DFT results

1. delafossite CuAlO2 in R-3m, -0.5% biaxial strain in the (0001) plane: PBEsol strain energy 0.771 meV per atom
2. HfO2 in Pca21, +1.6% uniaxial strain along [010], other dimensions held: SCAN calculated energy band gap 4.83 eV [measured: unstrained HfO2 (monoclinic, P21/c): band gap 5.7 eV]
3. hexagonal close-packed Y: PBE+rVV10L atomic volume 32.3 Å^3/atom [measured: volume 33.18 Å³/atom (diffraction)]
4. BaHfF6 in Fm-3m: PBE0 magnetic moment per atom 0.00 Bohr magnetons per atom
5. CsNi2Si2 in I4/mmm: PBE calculated energy band gap 0.00 eV
6. SSe₂TeZn₄ in No. 82, +2.25% uniaxial strain parallel to [100]: PBE strain energy 1.737 meV per atom, σ (uniaxial, tension positive) 1.098 GPa
7. HfN₄Ti₂Zr in No. 99: PBEsol lowest zone-center optical phonon frequency (negative if imaginary) 133.4 1/cm, phonon contribution to the basal-plane electrical resistivity at room temperature 25.22 μΩ·cm, c-axis ρe-ph at room temperature 24.90 μΩ·cm, electron-phonon coupling parameter 1.046, mean free path of electrons at room temperature 3.272 nm
8. ferroelectric LiNbO₃ in No. 161, under 4 GPa: PBEsol (remark: without LO-TO splitting) maximum zone-center phonon frequency (no LO-TO splitting) 889 1/cm [measured: LiNbO3 (R-3) at ambient pressure: highest zone-centre phonon 738 cm⁻¹ (powder, Raman scattering)]